DFT results

compound; experiment; method; elastic Debye temperature [K]
rock salt SnSb; SnSb (rhombohedral, incommensurately modulated superlattice, R-3m): Debye temperature = 208 K (calorimetric, specific heat); PBE+rVV10L; 212.0